{"formula": "wurtzite ZnS", "sg": "P63mc", "case": "-0.8% (0001) biaxial strain", "xc": "PET-OMat-S (machine-learned potential)", "isotropic average of the lattice thermal conductivity tensor at room temperature [W/m-K]": 34.36, "κ_lat ⊥ c at room temperature [W/m-K]": 33.82, "κL along the c axis at room temperature [W/m-K]": 35.43, "orientation-averaged phonon thermal conductivity at room temperature for isotopically pure material [W/m-K]": 38.10, "expt.": "unstrained ZnS (F-43m): thermal conductivity 27 W/(m K) (300 K); unstrained ZnS (phase not stated): thermal conductivity 27 W/(m K) (polycrystal, CVD, multispectral grade); unstrained ZnS (wurtzite, P63mc): thermal conductivity 27 W/(m K) (in the basal plane)"}
{"formula": "orthorhombic calcium actinium telluride CaAc2Te3", "sg": "Immm", "xc": "r²SCAN+rVV10", "formation energy from the elements [eV atom⁻¹]": -1.79}
{"formula": "trigonal potassium sodium niobium oxide KNa2Nb3O9", "sg": "P3c1", "xc": "DD-r²SCANH with spin-orbit coupling", "theoretical bandgap energy [eV]": 4.57}
{"formula": "rhombohedral barium nitride Ba2N", "sg": "R-3m", "case": "+3% biaxial strain in (0001), no Poisson relaxation", "xc": "SevenNet-l3i5 (machine-learned potential)", "remark": "without LO-TO splitting", "highest phonon wavenumber at q = 0 (without LO–TO splitting) [cm-1]": 180}